MACE-MPA-0 (machine-learned potential) predicts that CrB-type vanadium monoboride has a V/N of 9.2 Å^3/atom. Experiment gives VB (Cmcm) a volume of 9.43 Å³/atom (diffraction).

rev-vdW-DF2 predicts that BiBr3 (bismuth bromide) in P6_322, No. 182 (under biaxial strain of -3% in the (0001) plane) has a CBM effective mass of 0.57 mₑ.

DFT (PBEsol) gives CuPt-ordered GaInP2 an a-axis lattice constant of 3.999 Å, a cell parameter along the c axis of 19.68 Å, a volumetric mass density of 4.506 g/cm^3 and a mean nearest-neighbour distance of 2.402 Å.

DFT (r2SCAN) gives ω-titanium (pressurized to 2 GPa) a V/N of 16.7 Å^3/atom. Experimentally, Ti (P63/mmc) at ambient pressure has a volume of 17.66 Å³/atom (diffraction).

MACE-MPA-0 (machine-learned potential) predicts that MoWGe2Si2 in P4/mmm, No. 123 has a softest optical mode frequency at q = 0 (negative if unstable) of 106.8 cm^-1.

Boltzmann equation in r²SCAN+rVV10 gives orthorhombic CaCl2 in Pnnm (temperature: 300) a BTE-calculated mean phonon thermal conductivity κph at 300 K using the r²SCAN functional of 2.55 W/m-K. Experimentally, CaCl2 (Pnnm) has a thermal conductivity of 0.04 W/(cm K).

DFT-LDA gives a two-dimensional crystal of BiMnSbTe4 in R3m, No. 160 (layer count 1) an energy of cleavage of 0.28 J/m².

r²SCAN+U predicts that CrMn2O6 in P2_1/c, No. 14 has a volumetric mass density of 5.10 g/cm^3 and an energy above the convex hull of competing phases of 15 meV per atom.

PET-OMat-S (machine-learned potential) predicts that P substituting for Si (site 2 of 3) in GeSi5C5Sn in R3 (1 in 10) has a ΔE_sub of 0.87 eV.

r²SCAN+rVV10 predicts that HgMgSe2 in I-42d, No. 122 has an electron DOS mass of 0.14 mₑ, a lightest principal electron mass of 0.14 mₑ, an effective electron mass mn* in the direction of largest mass of 0.15 mₑ, a splitting between the lowest and next conduction bands at the conduction band minimum of 2.04 eV, a DOS effective mass md* for holes of 1.64 mₑ and a minimum eigenvalue of the hole effective-mass tensor of 0.97 mₑ.

DFT (PBE) predicts that Zr2PdZn in Fm-3m has a total magnetic moment per atom of 0.00 μB per atom.

DFT-LDA predicts that WC-type hafnium monosulfide in P-6m2, No. 187 has a softest optical mode frequency at q = 0 (negative if unstable) of 321.1 cm^-1.

hybrid DFT (HSE06) gives MgGeN2 (magnesium germanium nitride) in P3m1, No. 156 (under biaxial strain of -0.8% in the (0001) plane) a computed bandgap of 1.55 eV. In the lab, MgGeN2 (Pna21) shows a band gap of 4.28 eV (film, optical transmittance).

r²SCAN+rVV10 gives PbMgBr4 in I41/a a V/N of 30.3 Å^3/atom.

DFT (r2SCAN) gives BeN3Cl in Pnma, No. 62 a high-frequency dielectric constant ε∞ of 2.79.

PBE+D3(BJ) predicts that a two-dimensional crystal of InTe (indium monotelluride) in P-6m2, No. 187 (layer count 1) has an energy of cleavage of 0.31 J/m².